Simulation summary

[r2SCAN+rVV10] CsRbAl2I8 (R-3): formation enthalpy = -1.14 eV per atom
[r2SCAN+rVV10] C₁₉H₁₅NO₄ (No. 2): formation enthalpy = -0.21 eV per atom
[r2SCAN meta-GGA] RhIr₅Ga₆ intermetallic (No. 65): formation enthalpy = -0.48 eV per atom
[r2SCAN meta-GGA] PtRh₂ intermetallic (No. 139): formation enthalpy = -0.02 eV per atom
[r2SCAN meta-GGA] ZnGeAs₀.₂₁₄P₁.₇₈₆ (No. 122), substitutionally disordered alloy: formation enthalpy = -0.28 eV per atom
[r2SCAN+rVV10] zinc gallium oxide Zn₃GaO₄ (No. 121) (remark: doubtful: it includes the strain energy of another functional's geometry): formation enthalpy = -1.63 eV per atom
[r2SCAN meta-GGA] palladium tin fluoride PdSnF₆ (No. 148): formation enthalpy = -2.23 eV per atom
[HSE06 hybrid DFT] VW₃Cr₄ intermetallic (No. 123) (remark: doubtful: it includes the strain energy of another functional's geometry): formation enthalpy = 0.45 eV per atom
[optB88-vdW] calcium gold silicide CaAu₂Si (No. 166): formation enthalpy = -0.47 eV per atom
[r2SCAN+rVV10] sodium silver bromide NaAg₅Br₆ (No. 12): formation enthalpy = -0.66 eV per atom
[r2SCAN meta-GGA] YCuOS (No. 4): formation enthalpy = -2.14 eV per atom
[r2SCAN meta-GGA] CsK2RhO4 (I-42m): formation enthalpy = -1.22 eV per atom
[r2SCAN meta-GGA] titanium vanadium silicide Ti₃V₂Si₃ (No. 193): formation enthalpy = -0.80 eV per atom
[HSE06 hybrid DFT] ZnSiO3 (Ibam): formation enthalpy = -2.37 eV per atom [measured: ZnSiO3 (phase not stated): formation enthalpy = -1260 kJ/mol (298 K)]
[r2SCAN+rVV10] potassium beryllium indium fluoride KBeInF₄ (No. 11): formation enthalpy = -2.94 eV per atom
[DFT-LDA] Cr7C3 (Pnma): formation enthalpy = -0.20 eV per atom [measured: formation enthalpy = -149.2 kJ/mol (298 K, adiabatic oxygen combustion calorimetry)]